Values from experiment

compound	volume of the unit cell (lab-measured) [Å³]
BaF2 (Fm-3m, 12 atoms per cell)	238